Task: estimate the r²SCAN result for O6 Pd2 Rh1 (P4$_2$/mnm, No. 136).
Answer: energy above hull 31 meV/atom, cohesive energy 4.00 eV/atom, states at Fermi level 0.38 per eV per atom, unenhanced Sommerfeld coefficient 8.10 mJ/(mol K²) and density 7.14 g/cm³

Q: What does r²SCAN give for TaNb6Al (Pm-3)?
A: The energy above hull is 0.0 meV/atom, the cohesive energy is 6.40 eV/atom, the states at Fermi level is 0.86 per eV per atom, the unenhanced Sommerfeld coefficient is 16.24 mJ/(mol K²), the density is 8.88 g/cm³ and the formation energy with spin-orbit coupling is -0.136 eV/atom.

Q: What does r²SCAN give for PbBiO2Cl (Cmcm)?
A: The vibrational entropy (50 K) is 26.5 J/(mol K), the vibrational entropy (100 K) is 67.0 J/(mol K), the vibrational entropy (200 K) is 126.5 J/(mol K), the vibrational entropy (298 K) is 169.0 J/(mol K), the vibrational entropy (600 K) is 250.5 J/(mol K) and the vibrational entropy (1000 K) is 313.0 J/(mol K).

Q: What does r²SCAN give for B6 Ta2 Ti1 V2 (Cmmm, No. 65)?
A: The energy above hull is 32 meV/atom, the cohesive energy is 7.03 eV/atom, the states at Fermi level is 0.24 per eV per atom, the unenhanced Sommerfeld coefficient is 6.2 mJ/(mol K²), the density is 8.96 g/cm³ and the formation energy with spin-orbit coupling is -0.927 eV/atom.

Q: What does PBEsol+DMFT give for HfMoSe2Te2 (P3m1) (remark: doubtful: differences from other cells or methods may come from unequal k-meshes, smearings or other settings)?
A: The electronic heat capacity coefficient γ is 4.866 mJ/(mol K²).

Task: estimate the PET-MAD, harmonic, at constant volume, on a structure that the potential relaxed and DFT didn't result for Ir1 S4 Sn1 (C2/m, No. 12).
Answer: harmonic heat capacity at 298 K by a learned potential 135.0 J/(mol K)

Q: What does r²SCAN give for V9Mo2 (C2/m)?
A: The energy above hull is 10 meV/atom, the cohesive energy is 4.90 eV/atom, the states at Fermi level is 1.28 per eV per atom, the unenhanced Sommerfeld coefficient is 33.2 mJ/(mol K²) and the density is 7.19 g/cm³.

Q: What does r²SCAN give for Cu1 Fe2 Pt1 (Pmmn, No. 59)?
A: The energy above hull is 73 meV/atom, the cohesive energy is 4.85 eV/atom, the states at Fermi level is 0.50 per eV per atom, the unenhanced Sommerfeld coefficient is 4.72 mJ/(mol K²), the density is 11.96 g/cm³ and the formation energy with spin-orbit coupling is -0.114 eV/atom.

Q: What does PBEsol+DMFT give for Al3 Fe4 (I4/mmm, No. 139) (uniaxially strained by +1.5% along [001])?
A: The electronic heat capacity coefficient γ is 188.93 mJ/(mol K²).

Task: estimate the r²SCAN result for Sc3 Sn2 Zr1 (Cmmm, No. 65).
Answer: energy above hull 97 meV/atom, cohesive energy 4.61 eV/atom, states at Fermi level 0.57 per eV per atom, unenhanced Sommerfeld coefficient 7.98 mJ/(mol K²), density 5.60 g/cm³ and formation energy with spin-orbit coupling -0.562 eV/atom

Task: estimate the r²SCAN result for C1 Ga1 Nb3 (Cmcm, No. 63).
Answer: energy above hull 0.0 meV/atom, cohesive energy 6.53 eV/atom, states at Fermi level 0.46 per eV per atom, unenhanced Sommerfeld coefficient 5.35 mJ/(mol K²) and density 8.05 g/cm³

Experimentally, NaH (Fm-3m) has a standard entropy of 40 J/(mol K) (298.15 K, evaluated compilation).
Q: What does r²SCAN give for NaH (Fm-3m)?
A: The vibrational entropy (50 K) is 2.4 J/(mol K), the vibrational entropy (100 K) is 10.6 J/(mol K), the vibrational entropy (200 K) is 25.2 J/(mol K), the vibrational entropy (298 K) is 37.2 J/(mol K), the vibrational entropy (600 K) is 64.6 J/(mol K) and the vibrational entropy (1000 K) is 88.2 J/(mol K).

Task: estimate the r2SCAN, harmonic result for CaAl2SiS6 (P4/ncc).
Answer: ratio of the lowest phonon gap's upper edge to its lower (1 if there is no gap) by r2SCAN 1.03, zero-point energy by r2SCAN 50.1 meV per atom and vibrational entropy at 298 K by r2SCAN 258 J/(mol K)

Q: What does r2SCAN+U give for Bi2 Br1 Ce1 O4 (P4/mmm, No. 123)?
A: The energy above hull is 0.0 meV/atom, the states at Fermi level is 0.25 per eV per atom, the unenhanced Sommerfeld coefficient is 4.80 mJ/(mol K²), the density is 8.01 g/cm³ and the states at Fermi level with spin-orbit coupling is 0.29 per eV per atom.

Q: What does r²SCAN give for RbBe2(BO3)F2 (R32)?
A: The isochoric heat capacity (50 K) is 32.4 J/(mol K), the isochoric heat capacity (100 K) is 63.0 J/(mol K), the isochoric heat capacity (200 K) is 107.1 J/(mol K), the isochoric heat capacity (298 K) is 139.5 J/(mol K), the isochoric heat capacity (600 K) is 189.9 J/(mol K) and the isochoric heat capacity (1000 K) is 209.7 J/(mol K).

Task: estimate the r2SCAN+rVV10 result for (In$_{0.66}$Al$_{0.34}$)$_2$O$_3$ glass (remark: a learned potential made the glass).
Answer: vibrational entropy at 300 K 2.35 k_B per atom and zero-point energy 70.4 meV/atom